We ran r2SCAN+rVV10 on sodium arsenide (Fm-3m, cubic) and found that its magnetic moment is 0.00 μ_B/atom.

When GaAl2PSb2 (Cm, monoclinic) is calculated with DFT (PBEsol), the average of the 4 shortest interatomic distances from the P site is 2.403 angstrom.

We ran r2SCAN+rVV10 on MgInN (P-3m1, trigonal) and found that its magnetic moment is 0.00 μ_B/atom.

We ran r2SCAN meta-GGA on LiMnCrO4 (Imma, orthorhombic) and found that its maximum local magnetic moment is 2.54 Bohr magnetons, its μ_0M_s is 0.00 T and its energy of the lowest non-ferromagnetic order relative to the ferromagnetic state is -22.8 meV per magnetic atom.

We ran r2SCAN meta-GGA on Ti5NbO12 (C2/m, monoclinic) and found that its density is 4.53 g cm⁻³, its decomposition energy (negative if stable) is 12 meV/atom, its atomisation energy per atom is 6.78 eV/atom and its DOS at the Fermi level is 0.37 per eV per atom.

We ran DD-r2SCANH with spin-orbit coupling on Ba3Zr2S7 (I4/mmm) and found that its lowest direct band-to-band transition energy minus band gap in DD-r2SCANH is 0.28 eV.

We ran a calculation of effective masses (r2SCAN on HSE06's structure, without spin-orbit coupling) on TlY2GaS4 (R-3m, rhombohedral) and found that its mh* along the lightest direction is 0.23 mₑ, its maximum eigenvalue of the hole effective-mass tensor is 0.54 mₑ, its splitting between the top two valence bands at the VBM is 1.48 eV, its smallest vertical gap to the next band up among states near the conduction band edge is 0.05 eV and its smallest energy separation to the next band among states near the valence band maximum is 1.30 eV.

We ran Boltzmann equation in PET-MAD, on a structure that the potential relaxed and DFT didn't on TlLaSe2 (R-3m) (temperature: 300) and found that its wave-like tunneling fraction of κL at 300 K from the Boltzmann transport equation with a machine learning potential is 7 %, its relative contribution of four-phonon processes to the scattering of heat-carrying modes at 300 K, from the Boltzmann transport equation with a machine-learned potential is 22 % and its phonon mean free path at 50% cumulative lattice thermal conductivity at 300 K (BTE, machine-learning potential) is 3.8 nm.

When Ba3(BO3)As (P6_3/mmc, hexagonal) is calculated with r2SCAN+rVV10, the magnetic moment is 0.00 μ_B/atom.

We ran HSE06 hybrid DFT on LaPaO4 (P4/mmm, tetragonal) and found that its calculated minimum vertical gap between the valence and conduction bands is 4.08 eV and its calculated band gap in the presence of spin-orbit coupling is 3.85 eV.

When LiHC2O4·H2O (P1, triclinic) is calculated with r2SCAN+rVV10, the E_form is -1.33 eV/atom.

When Al2UO6 (P-31m) is calculated with DD-r2SCANH with spin-orbit coupling, the lowest direct band-to-band transition energy minus band gap in DD-r2SCANH is 0.00 eV.

When ThGeS (I4/mmm, tetragonal) is calculated with r2SCAN, for the best-conducting or the mean polarisation (remark: above a zero of ε1 at 1.74 eV that is too damped to count), the lowest plasmon energy for the most conductive or the average polarisation is 17.48 eV.

We ran r2SCAN+rVV10 on TiRuSi (Pnma, orthorhombic) and found that its magnetic moment is 0.00 μ_B/atom.

When Rb2Ca2SbAs (P4mm) is calculated with HSE06 hybrid DFT, the calculated band gap is 2.14 eV.

When cassiterite (tin dioxide) is calculated with DFT (PBEsol), the harmonic average of the effective mass of holes over crystal directions is 1.415 mₑ, the Hill-averaged shear modulus GH is 86.82 GPa, the VRH Young's modulus is 226.1 GPa, the elastic stiffness constant C11 is 226.7 GPa and the elastic stiffness constant C12 is 162.1 GPa. In experiments on it, the shear modulus is 101.8 GPa (single crystal, average of measured elastic constants), the Young's modulus is 233 GPa, the C11 is 261.7 GPa (cassiterite (rutile structure), 298 K) and the C12 is 177.2 GPa (cassiterite (rutile structure), 298 K).

When ordered Sc0.5Al0.5N (P3m1, trigonal) (biaxial ε∥ = +0.8%, (0001) plane) is calculated with PBEsol on HSE06 bands with spin–orbit coupling, the spherically averaged electron mobility μn (300 K) is 314.3 cm²/Vs, the average electron mobility μe parallel to the strain plane at 300 K is 393.5 cm²/Vs and the μn (300 K, normal to strain plane) is 155.7 cm²/Vs.

We ran PBE+D3(BJ) on an atomically thin sheet of Sb4SeSTe4 (Pm, monoclinic) (2-layer slab) and found that its cleaving energy is 0.42 J/m^2.

When nickel monoaluminide (R-3m, rhombohedral) is calculated with DFT (PBEsol), the electronic DOS in a window of about ±0.4 eV centered on the Fermi energy is 0.437 states/eV per atom, the Hill-averaged shear modulus GH is 79.34 GPa, the VRH Young's modulus is 206.5 GPa, the ω_max(Γ) of the simulation cell is 339.4 1/cm, the Voigt-Reuss-Hill Poisson ratio ν_VRH is 0.301 and the longitudinal wave speed cL in a polycrystal is 6.781 km/s. When NiAl (B2, Pm-3m) is measured, the shear modulus is 71.5 GPa (298 K) and the Young's modulus is 206 GPa. When NiAl (Pm-3m) is measured, the Poisson's ratio is 0.307.

We ran r2SCAN meta-GGA on double perovskite Ba2DyTaO6 (I4/m, tetragonal) and found that its density is 7.85 g cm⁻³ and its decomposition energy (negative if stable) is -86 meV/atom.

We ran r2SCAN meta-GGA on Nb2WO7 (I-4m2, tetragonal) (remark: the magnetic order is undecided) and found that its maximum local magnetic moment is 0.54 Bohr magnetons, its μ_0M_s is 0.11 T, its magnitude of the spin polarisation of the Fermi-level density of states is 27 % and its energy of the lowest non-ferromagnetic order relative to the ferromagnetic state is 1.5 meV per magnetic atom.

When LaSe3 (Pm-3m, cubic) is calculated with DFT (PBE), the density is 6.59 g cm⁻³, the decomposition energy (negative if stable) is 377 meV/atom, the atomisation energy per atom is 3.97 eV/atom and the DOS at the Fermi level is 0.73 per eV per atom.

We ran HSE06 hybrid DFT on NaLiTe (P-6m2, hexagonal) and found that its calculated band gap is 2.05 eV.

We ran r2SCAN with the coupling to phonons on Li2PdP (F-43m, cubic) and found that its linear specific heat coefficient at the r2SCAN level is 6.17 mJ/(mol K²).

We ran r2SCAN meta-GGA on NaAg2Bi (P6/mmm, hexagonal) and found that its mean atomic volume is 33.8 Å^3/atom.

We ran DFT (PBE) on GdZn (Pm-3m) and found that its maximum local magnetic moment is 7.14 Bohr magnetons, its μ_0M_s is 1.86 T, its magnitude of the spin polarisation of the Fermi-level density of states is 15 % and its energy of the lowest non-ferromagnetic order relative to the ferromagnetic state is 29 meV per magnetic atom. Experiment gives it a saturation moment per atom of 3.35 μB (CsCl type).

When HgZn2F6 (P-31m, trigonal) is calculated with r2SCAN meta-GGA, the Fröhlich coupling constant for electrons is 3.31, the binding energy of the large electron polaron is 137.2 meV, the hole Fröhlich coupling constant α is 8.67, the average LO phonon energy is 40 meV, the high-frequency relative permittivity used in polaron modelling is 2.72 and the total (electronic + ionic) dielectric constant used for polaron modeling is 9.0.

We ran rSCAN on TiNiGe half-Heusler and found that its frequency of the lowest Γ-point optical mode (negative values denote imaginary frequencies) is 246.1 1/cm.

When Rb4I3Cl (Pm-3m) is calculated with DFT (PBEsol), the transverse sound velocity vt of the polycrystalline aggregate is 1.297 km/s and the elastic-constant Debye temperature TD is 120.3 K.

When Al (Fm-3m) is calculated with DFT (PBE) (remark: doubtful), the electronic DOS in a window of about ±0.4 eV centered on the Fermi energy is 0.410 states/eV per atom.

We ran r2SCAN+D4 on tetragonal bismuth oxyiodide and found that its electron effective mass for density of states calculations is 0.82 mₑ, its smallest vertical gap to the next band up among states near the conduction band edge is 0.62 eV, its effective electron mass mn* in the direction of lowest mass is 0.21 mₑ, its maximum directional electron effective mass is 31.04 mₑ, its CB to CB+1 separation ΔE at the CBM k-point is 0.73 eV and its hole DOS mass is 3.90 mₑ.

When 4H hexagonal perovskite barium germanate is calculated with r2SCAN meta-GGA, the mean atomic volume is 12.8 Å^3/atom.